r²SCAN+U gives MoP2O7 (P2_1) an elastic stiffness C46 of -23.0 GPa. r2SCAN predicts that In2CdGeN4 (I-42m) (300 K) has a lattice thermal conductivity along the a axis within a single 100 nm grain of 13 W m-1 K-1, a lattice thermal conductivity κL of an individual 100 nm crystallite along the b axis of 13 W m-1 K-1 and a c-axis κph within one 100 nm crystallite of 11 W m-1 K-1. r2SCAN predicts that AlAgTi (Imma) has a real part of the dielectric constant at a wavelength of 633 nm of -4.1 and an absorptive part ε2 of the complex permittivity for 633 nm light of 17. r²SCAN + spin-orbit coupling gives hole transport in C12H6N4O2Zn (Pc) a Seebeck coefficient S at T = 900 K and doping concentration 1e+18 cm⁻³ of 696 uV/K, a Seebeck coefficient S at T = 900 K and doping concentration 1e+19 cm⁻³ of 498 uV/K, a Seebeck coefficient S at T = 900 K and doping concentration 1e+20 cm⁻³ of 300 uV/K and a Seebeck coefficient S at T = 900 K and doping concentration 1e+21 cm⁻³ of 108 uV/K. HSE06 predicts that Sc3Ba4O10 (I4/mmm) has a computed Eg (one spin channel) of 5.82 eV. PBEsol+DMFT gives a neutral v_In center in InTi3 (Fm-3m) (32-atom supercell) a maximum long-time d-shell magnetic moment in the paramagnetic phase of 1.687 Bohr magnetons and a maximum short-time (τ = 0) d-shell moment of 2.166 Bohr magnetons. Experimentally, BaPd2As2 (P4/mmm) has a band gap of 0 eV (a metal, no gap). HSE06 gives BaPd2As2 (P21/m) a computed bandgap of 0.00 eV. derived from Berry phases for the Born charges (r²SCAN+U) predicts that trirutile MoCr2O6 has a largest principal Born effective charge of Mo of 9.28 e.